Simulation summary

| Crystal | Symmetry | expt. | Theory | Result |
|---|---|---|---|---|
| Sr2ErCu2GaO7 | Ima2 | - | DFT-r2SCAN | modulus of elasticity in shear 63.9 GPa; Young modulus 163 GPa; Poisson coefficient 0.27; density 6.49 g/cc; bulk modulus −V(∂P/∂V) 118 GPa; universal anisotropy 0.29 |
| Rb2Se5 | P212121, #19 | - | r2SCAN+rVV10 | modulus of elasticity in shear 8.5 GPa; Young modulus 21.6 GPa; Poisson coefficient 0.28; density 4.29 g/cc; bulk modulus −V(∂P/∂V) 15.9 GPa; universal anisotropy 0.15 |
| ZnSb2 | P-3m1 | - | r2SCAN+D4 | modulus of elasticity in shear 16 GPa; Young modulus 43 GPa |
| ErNiSn | Pnma, #62 | - | DFT-r2SCAN | modulus of elasticity in shear 47.3 GPa; Young modulus 123 GPa; Poisson coefficient 0.30; density 9.70 g/cc; bulk modulus −V(∂P/∂V) 101 GPa; universal anisotropy 0.42 |
| Ni2Pd3 | C2/c, #15 | - | DFT-r2SCAN | modulus of elasticity in shear 57 GPa |
| Na3Mn4Te6 | C2/m, #12 | density = 3.952 g/cm³ (single crystal, X-ray density, single-crystal X-ray diffraction) | r2SCAN+rVV10 | modulus of elasticity in shear 9.9 GPa; Young modulus 25.8 GPa; Poisson coefficient 0.30; density 4.59 g/cc; bulk modulus −V(∂P/∂V) 21.5 GPa; universal anisotropy 1.2 |
| forsterite (magnesium orthosilicate) | - | shear modulus = 81.1 GPa (α, olivine, ultrasonic), Young's modulus = 198 GPa (296 K, from the bulk modulus and Poisson's ratio measured by Chung) | DFT-r2SCAN | modulus of elasticity in shear 84 GPa; Young modulus 208 GPa |
| Sr2Rh6P5 | I4/mmm, #139 | - | DFT-r2SCAN | modulus of elasticity in shear 51.0 GPa; Young modulus 132 GPa; Poisson coefficient 0.30; density 6.96 g/cc; bulk modulus −V(∂P/∂V) 98.9 GPa; universal anisotropy 2.0 |
| Sn4SbTe3 | I4/mmm, #139 | - | r2SCAN+rVV10 | modulus of elasticity in shear 24.2 GPa; Young modulus 62.5 GPa; Poisson coefficient 0.29; density 6.64 g/cc; bulk modulus −V(∂P/∂V) 49.0 GPa; universal anisotropy 2.0 |
| InGa2AlSb4 | I-42m, #121 | - | r2SCAN+rVV10 | modulus of elasticity in shear 30 GPa; Young modulus 76 GPa |
| Zr2ON2 | C2/m, #12 | - | DFT-r2SCAN | modulus of elasticity in shear 93 GPa; Young modulus 245 GPa |
| Hf5Ir3B | P63/mcm, #193 | - | DFT-PBEsol | modulus of elasticity in shear 38 GPa; Young modulus 108 GPa |
| Ag2MnF8 | C2/m | - | r2SCAN+U | modulus of elasticity in shear 14.5 GPa; Young modulus 39.4 GPa; Poisson coefficient 0.36; density 4.86 g/cc; bulk modulus −V(∂P/∂V) 42.3 GPa; universal anisotropy 7.2 |
| C14H12BrNO | P-1, #2 | - | r2SCAN+rVV10 | modulus of elasticity in shear 5.3 GPa; Young modulus 14.0 GPa; Poisson coefficient 0.32; density 1.71 g/cc; bulk modulus −V(∂P/∂V) 12.0 GPa; universal anisotropy 4.6 |
| orthorhombic lutetium chromite | - | - | r2SCAN+U | modulus of elasticity in shear 108 GPa; Young modulus 278 GPa; Poisson coefficient 0.28; density 8.58 g/cc; bulk modulus −V(∂P/∂V) 212 GPa; universal anisotropy 0.12 |
| Ba2Ag6ZnGa | R-3m, #166 | - | DFT-r2SCAN | modulus of elasticity in shear 15.9 GPa; Young modulus 43.4 GPa; Poisson coefficient 0.36; density 7.06 g/cc; bulk modulus −V(∂P/∂V) 53.2 GPa; universal anisotropy 1.6 |
| Sr2IrPt3Ge4 | P-4m2, #115 | - | DFT-r2SCAN | modulus of elasticity in shear 45.2 GPa; Young modulus 120 GPa; Poisson coefficient 0.33; density 10.7 g/cc; bulk modulus −V(∂P/∂V) 117 GPa; universal anisotropy 0.51 |
| MnCoB | Pmma | - | DFT-r2SCAN | modulus of elasticity in shear 158 GPa; Young modulus 388 GPa; Poisson coefficient 0.23; density 7.45 g/cc; bulk modulus −V(∂P/∂V) 235 GPa; universal anisotropy 0.25 |
| GdFePd6 | Fm-3m, #225 | - | DFT-r2SCAN | modulus of elasticity in shear 57 GPa; Young modulus 152 GPa |
| Sc5Ni4Zn | P4/mmm, #123 | - | DFT-r2SCAN | modulus of elasticity in shear 44.4 GPa; Young modulus 117 GPa; Poisson coefficient 0.32; density 5.40 g/cc; bulk modulus −V(∂P/∂V) 107 GPa; universal anisotropy 0.22 |
| BaSrAg2As2 | P-3m1, #164 | - | r2SCAN+rVV10 | modulus of elasticity in shear 36.0 GPa; Young modulus 88.8 GPa; Poisson coefficient 0.23; density 6.33 g/cc; bulk modulus −V(∂P/∂V) 53.0 GPa; universal anisotropy 0.38 |
| CaPb2O2Cl2 | C2/m, #12 | - | r2SCAN+rVV10 | modulus of elasticity in shear 16.0 GPa; Young modulus 41.0 GPa; Poisson coefficient 0.28; density 5.94 g/cc; bulk modulus −V(∂P/∂V) 27.8 GPa; universal anisotropy 1.6 |
| MoNi9Zn2 | P4/mmm, #123 | - | DFT-r2SCAN | modulus of elasticity in shear 99.2 GPa; Young modulus 257 GPa; Poisson coefficient 0.30; density 9.35 g/cc; bulk modulus −V(∂P/∂V) 211 GPa; universal anisotropy 0.82 |
| CoNi2Ga6 | P-3m1, #164 | - | DFT-r2SCAN | modulus of elasticity in shear 42.6 GPa; Young modulus 114 GPa; Poisson coefficient 0.34; density 7.42 g/cc; bulk modulus −V(∂P/∂V) 122 GPa; universal anisotropy 0.09 |
| LaYFe2Ge4 | Pm, #6 | - | DFT-r2SCAN | modulus of elasticity in shear 44.0 GPa; Young modulus 113 GPa; Poisson coefficient 0.29; density 6.82 g/cc; bulk modulus −V(∂P/∂V) 88.1 GPa; universal anisotropy 0.30 |
| MnTaS4 | Pmn21, #31 | - | r2SCAN+rVV10 | modulus of elasticity in shear 25.4 GPa; Young modulus 63.0 GPa; Poisson coefficient 0.24; density 5.26 g/cc; bulk modulus −V(∂P/∂V) 33.4 GPa; universal anisotropy 6.3 |
| K2ReOCl5 | Pnma | - | r2SCAN+rVV10 | modulus of elasticity in shear 10.8 GPa; Young modulus 27.4 GPa; Poisson coefficient 0.27; density 3.55 g/cc; bulk modulus −V(∂P/∂V) 19.4 GPa; universal anisotropy 0.20 |
| C6H8CuIN2 | P21/c | - | r2SCAN+rVV10 | modulus of elasticity in shear 8.0 GPa; Young modulus 21.1 GPa; Poisson coefficient 0.32; density 2.54 g/cc; bulk modulus −V(∂P/∂V) 16.6 GPa; universal anisotropy 5.7 |
| Ni9Sn2S2 | I-4m2, #119 | Ni9Sn2S2 (tetragonal, I4/mmm): density = 7.992 g/cm³ (173 K, X-ray density) | DFT-r2SCAN | modulus of elasticity in shear 64.7 GPa; Young modulus 172 GPa; Poisson coefficient 0.33; density 8.21 g/cc; bulk modulus −V(∂P/∂V) 164 GPa; universal anisotropy 0.07 |
| YSGG (YSGG) | - | Y3Sc2Ga3O12 (garnet, Ia-3d): Young's modulus = 218 GPa (single crystal, Nd,Cr-doped laser crystal) | DFT-PBEsol | modulus of elasticity in shear 78 GPa; Young modulus 201 GPa |
| Fe11Co5 | Pm-3m, #221 | - | DFT-r2SCAN | modulus of elasticity in shear 105 GPa; Young modulus 267 GPa |
| Sr2NiPdGa4 | Amm2, #38 | - | DFT-r2SCAN | modulus of elasticity in shear 30.5 GPa; Young modulus 78.5 GPa; Poisson coefficient 0.28; density 6.13 g/cc; bulk modulus −V(∂P/∂V) 58.7 GPa; universal anisotropy 0.67 |